tetragonal CoTaGe [P4/nmm] was studied in r2SCAN, where its a equals 3.674 Å, its lattice parameter c equals 6.203 Å, its ρ equals 12.39 g/cm3, its mean nearest-neighbour distance equals 2.467 Å, its shortest Ta–X distance (X in the first shell) equals 2.650 Å and its longest center-to-vertex distance in the Ta coordination polyhedron equals 2.751 Å. orthorhombic calcium dichloride [Pnnm] was studied in r2SCAN, where its a equals 6.249 Å, its length of lattice vector b equals 6.491 Å and its lattice parameter c equals 4.155 Å. Experiment gives it a = 6.261, b = 6.429, c = 4.167 Å (298 K, X-ray powder diffraction, on the paper's own axes). Tellurium incorporated on the bromine sublattice (Te_Br) (2-fold site) in rhombohedral potassium tribromide (KBr3) [R-3m] (1/24 substitution) was studied in r2SCAN, where its a equals 5.262 Å, its lattice parameter c equals 23.57 Å, its average bond length at the dopant site (2 nearest neighbors) equals 2.732 Å and its atomic volume change ΔΩ/Ω0 equals 0.023 %. Within PBEsol, orthorhombic LuPrSe3 [Cmcm] is found to have an a of 3.993 Å, a length of lattice vector b of 12.921 Å and a lattice parameter c of 9.865 Å. Experimentally, it has a = 4.005, b = 12.996, c = 9.865 Å (193 K, diffraction, on the paper's own axes). Within r²SCAN+D3(BJ), arsenic incorporated on the oxygen sublattice (As_O) (2-fold site) in orthorhombic copper(II) metasilicate (CuSiO3) [Pmma] (1/24 substitution) (remark: not the ground state) is found to have an a of 8.495 Å, a length of lattice vector b of 2.877 Å, a lattice parameter c of 4.915 Å, an average bond length at the dopant site (2 nearest neighbors) of 2.249 Å and an atomic volume change ΔΩ/Ω0 of 6.824 %. BeIn2SnAs2P2 [C2] (at 3 GPa) was studied in HSE06, where its a equals 12.77 Å, its length of lattice vector b equals 5.650 Å, its lattice parameter c equals 5.647 Å, its ρ equals 5.163 g/cm3, its mean nearest-neighbour distance equals 2.321 Å and its shortest As–X distance (X in the first shell) equals 2.264 Å. Hf6SnBi2 [P-62m] (+1.5% uniaxial strain along [0001]) was studied in r2SCAN, where its a equals 7.620 Å, its lattice parameter c equals 4.105 Å, its ρ equals 12.93 g/cm3, its mean nearest-neighbour distance equals 2.903 Å, its shortest Bi–X distance (X in the first shell) equals 2.921 Å and its longest center-to-vertex distance in the Bi coordination polyhedron equals 3.105 Å. Within HSE06+D3, hexagonal GaTlSSe [P6_3mc] is found to have an a of 3.823 Å, a lattice parameter c of 16.53 Å, a ρ of 6.113 g/cm3, a mean nearest-neighbour distance of 2.516 Å, a shortest Ga–X distance (X in the first shell) of 2.398 Å and a longest center-to-vertex distance in the Ga coordination polyhedron of 2.618 Å. Within PBEsol, monoclinic SnGe4Se3Te2 [Cm] is found to have an a of 7.053 Å, a length of lattice vector b of 4.072 Å and a lattice parameter c of 17.21 Å. monoclinic AuPd2Lu [C2/m] was studied in r2SCAN, where its a equals 5.881 Å, its length of lattice vector b equals 5.879 Å, its lattice parameter c equals 3.974 Å, its ρ equals 14.14 g/cm3, its mean nearest-neighbour distance equals 2.875 Å and its mean bond length at the Au site for 12-fold coordination equals 2.897 Å. Within r2SCAN, rhombohedral AlInPAs [R3m] (+2% (0001) biaxial strain) is found to have an a of 4.178 Å, a lattice parameter c of 19.82 Å, a ρ of 4.120 g/cm3, a mean nearest-neighbour distance of 2.450 Å, a shortest In–X distance (X in the first shell) of 2.561 Å and a longest center-to-vertex distance in the In coordination polyhedron of 2.647 Å. Within r2SCAN, monoclinic CuTa2 [P2_1/m] is found to have an a of 2.782 Å, a length of lattice vector b of 4.564 Å, a lattice parameter c of 7.557 Å, a ρ of 14.78 g/cm3, a mean nearest-neighbour distance of 2.665 Å and a lattice parameter β (conventional cell) of 94.47 deg. Within HSE06, rhombohedral Al3In2As2Sb3 [R3m] is found to have an a of 4.346 Å, a lattice parameter c of 53.13 Å, a ρ of 4.733 g/cm3, a mean nearest-neighbour distance of 2.619 Å, a shortest In–X distance (X in the first shell) of 2.644 Å and a longest center-to-vertex distance in the In coordination polyhedron of 2.833 Å. Within r2SCAN, tetragonal CuRh2Zr3 [P4/mmm] is found to have an a of 3.309 Å, a lattice parameter c of 9.601 Å, a ρ of 8.577 g/cm3, a mean nearest-neighbour distance of 2.832 Å and a mean bond length at the Zr site for 8-fold coordination of 2.835 Å.